Computed values

formula; space group; case; experimental value; method; remark; result
Bi2O2Se; I4/mmm; -; electron mass 0.13 m_e (in the basal plane, Shubnikov-de Haas oscillations), electron mass 0.37 m_e (along c); r2SCAN; -; "mn* parallel to the (001) plane 0.15 m_0; electron m* (∥ c) 0.46 m_0"
CaHfGe₂O₇; C2; hole-type charge carriers; -; r2SCAN + SOC; -; "300 K Seebeck coefficient when doped to 1e+18 carriers per cubic centimeter 675 μV/K; 300 K Seebeck coefficient when doped to 1e+19 carriers per cubic centimeter 477 μV/K; 300 K Seebeck coefficient when doped to 1e+20 carriers per cubic centimeter 285 μV/K; 300 K Seebeck coefficient when doped to 1e+21 carriers per cubic centimeter 128 μV/K"
Cs₂HfTe₃; C2/c; -; -; r2SCAN; -; B0 16 GPa
HgMnSbI₆; P312; -; -; r2SCAN+U+rVV10; -; atomic volume 38.2 A^3/atom
TaV₂Mo₈; C2/m; -; -; r2SCAN; -; "PDOS(EF) of tantalum 5d orbitals per eV per atom of Ta 0.38; PDOS(EF) of vanadium 3d orbitals per eV per atom of V 0.64; PDOS(EF) of molybdenum 4d orbitals per eV per atom of Mo 0.36"
tetragonal BiOF(001) deposited on rhombohedral CdCN₂(011̄2); -; -; -; r2SCAN+rVV10 with HSE06 band edges; -; valence-band offset (BiOF minus CdCN₂) -2.06 eV
KNa₂CrF₆; P2₁/c; -; -; r2SCAN+U; -; theoretical minimum vertical gap between the valence and conduction bands 4.27 eV
HfCoZn; Cmcm; -; -; r2SCAN; -; "PDOS(EF) of hafnium 5d orbitals per eV per atom of Hf 0.47; PDOS(EF) of cobalt 3d orbitals per eV per atom of Co 0.50; PDOS(EF) of zinc 3d orbitals per eV per atom of Zn 0.013"
MgIrSn₃; C2/m; -; -; r2SCAN; -; "color coordinate L* 79; colour parameter a* 1; b* 0.00; CIELAB chroma C* 1"
AlGeO₃; P3̄1m; -; -; r2SCAN; -; theoretical minimum vertical gap between the valence and conduction bands 4.10 eV
C₂As₂F₁₂N₂Te₄; P2₁/c; under 2 GPa pressure; -; HSE06+D3; doubtful; hole eff. mass (directional harmonic avg.) 3.440 m_0
TbCu4In; F-43m; (110) surface, ending in half a plane of Cu over TbCu2In; -; r2SCAN; -; Cu surface-atom displacement along the outward normal, referenced to the slab center -0.31 Å
NiPt₃B₂; Pm; -; -; r2SCAN; -; "color coordinate L* 73; colour parameter a* 0.00; b* 1; CIELAB chroma C* 1"
CaPtF6; R-3; -; -; r2SCAN+rVV10; -; "shear modulus G 15 GPa; modulus of elasticity 38 GPa"
Sc₄Cu₃Ga; R3̄m; -; -; r2SCAN; -; "absorption cross section per unit volume of a small sphere in water from 400 to 700 nm 20 μm²/μm³; absorption cross section per unit volume of a small sphere in water from 700 to 1350 nm 11 μm²/μm³"
Ba₂MnO₃; C2/c; -; -; HSE06; -; E_f -2.39 eV/atom
pyrochlore Nd₂Sn₂O₇; -; at T = 300 K; -; r2SCAN; -; "ω at 50% κph accumulation 52 cm-1; ω at 90% κph accumulation 171 cm-1"
Ruddlesden–Popper K₃Cd₂F₇; -; -; -; PBEsol; -; "onset of the high-absorption region (α ≥ 10/μm) 5.309 eV; reflectivity R(λ = 589 nm) 4.316 %; refractive index at a wavelength of 589 nm 1.524; extinction coefficient at 589 nm 0.000; refractive index at a wavelength of 193 nm 1.608; extinction coefficient at 193 nm 0.357"
CdZnSn2Sb4; I-4; -; -; r2SCAN+rVV10; -; "number of electrons in occupied 5p states per Sn atom 2.4; number of electrons in occupied 5s states per Sb atom 1.7; centre of gravity of the occupied Sb 5s states with respect to the top of the valence band -9.45 eV; number of electrons in occupied 5p states per Sb atom 3.8; centre of gravity of the occupied Sb 5p states with respect to the top of the valence band -2.63 eV"
CuPO₃; R3̄; hole-type charge carriers; -; HSE06 + SOC; The holes are so heavy that they may hop rather than move in bands, which the calculation assumes; "900 K Seebeck coefficient when doped to 1e+18 carriers per cubic centimeter 872 μV/K; 900 K Seebeck coefficient when doped to 1e+19 carriers per cubic centimeter 673 μV/K; 900 K Seebeck coefficient when doped to 1e+20 carriers per cubic centimeter 475 μV/K; 900 K Seebeck coefficient when doped to 1e+21 carriers per cubic centimeter 274 μV/K"
BaMgPt₂Al; I4̄m2; -; -; PBEsol; -; ρ(300 K) 15.6 μΩ-cm
herbertsmithite (Cu₃Zn(OH)₆Cl₂); -; at T = 300 K; -; r2SCAN; -; "κL 5.6 W/(m·K); isotopically pure κph 5.6 W/(m·K); lattice contribution to the thermal conductivity with 100 nm grains 3.9 W/(m·K); lattice thermal diffusivity (D_lat) 2.2 mm²/s; isochoric heat capacity per unit volume 2.48 MJ/(m³ K)"
AgCd₂GaTe₄; I4̄; -; -; r2SCAN+rVV10; -; "shear modulus G 15 GPa; modulus of elasticity 41 GPa"
amorphous SiAlON (28.5 at.% Si, 7.6 at.% Al, 55 at.% O and 8.9 at.% N); -; -; -; r2SCAN; a learned potential made the glass; E_form -2.624 eV/atom